| Compound | Space group | Case | Theory | Remark | Result | experiment |
|---|---|---|---|---|---|---|
| Cs2Ag2Br5 | P4/mmm | - | r²SCAN+rVV10 | - | width of the photon-energy range with hyperbolic dispersion 0.79 eV; average imaginary part of the interband relative permittivity (800–2500 nm) 2.3 | - |
| CsPt2Te3 | R-3m, #166 | - | r²SCAN+rVV10 | - | volume per atom 32 Å³/atom | - |
| Ni2IrPd | Pmmm, #47 | - | r2SCAN | With all its spins parallel, the crystal lies 5.5 meV per spin above this order in r2SCAN, which is far less than in the model. So its spins don't follow the model, and none of these values can be relied on | asymptotic Curie temperature 151 K; magnon energy bandwidth 171 meV | - |
| Zn3SiO4(O2) | C2221, #20 | - | r2SCAN | - | volume per atom 12 Å³/atom | - |
| Y6SnSi2 | Immm, #71 | - | r2SCAN | - | DOS at E_F 0.49 per eV per atom | - |
| PbAcCuS3 | P21/m, #11 | - | r²SCAN+rVV10 | - | hole mass m_h at 19 degrees from [10−1] 1.8 m₀; hole mass along the b-axis 2.9 m₀; hole mass m_h at 18 degrees from [101] 9.4 m₀ | - |
| La3IrPd | C2/m, #12 | - | r2SCAN | - | DOS at E_F 0.79 per eV per atom | - |
| ZrIr3(100)/monoclinic alumina(100) | - | - | r²SCAN+rVV10 with HSE06 band edges | this method failed a lab check: a barrier's change between two metals on one substrate | electron barrier height 1.85 eV; hole barrier height 4.79 eV | - |
| LiCrTe2 | P-3m1, #164 | ↑↑ spin arrangement | r²SCAN+SOC | - | maximum local spin moment 3.280 μB; maximum on-site orbital magnetic moment (absolute value) 0.031 μB | LiCrTe2 (P-3m1): ordered moment 3.09 μB (for Cr, 1.8 K, neutron powder diffraction) |
| CsTh4Al3Si7 | P-6m2, #187 | - | r2SCAN | - | net spin moment 0.0 μB/atom | - |
| Ti4CoRu5Ir2Al4 | I4mm, #107 | dopants on mutually distant sites | PET-OMAD-S (machine-learned potential) | - | defect–defect interaction energy (negative if attractive) 0.197 eV | - |
| V4O7F5 | P1, #1 | - | r²SCAN+U | - | average net Bader charge per V atom 2.36 e; average net Bader charge per O atom -0.85 e; average net Bader charge per F atom -0.69 e | - |
| Na3Ca2NpSe6 | C2/m, #12 | - | r²SCAN+rVV10 | - | conduction-band effective mass 3.80 m₀ | - |
| Zn13Ga3 | Amm2, #38 | - | r2SCAN | - | imaginary part of the interband dielectric function at 3 eV 18; imaginary part of the interband dielectric function at 5 eV 4.0 | - |
| BiSeI | Pnma | - | r²SCAN+rVV10 | - | electron effective mass m_e* along the b direction 0.22 m₀; electron effective mass along the c axis 0.37 m₀; m_e*[100] 0.80 m₀ | - |
| Mn4VFeTi2N2 | I4/mmm, #139 | - | PBEsol | - | D(E) averaged from about 0.2 eV below to about 0.2 eV above E_F 0.988 states/eV per atom; maximum local spin moment 0.512 μB | - |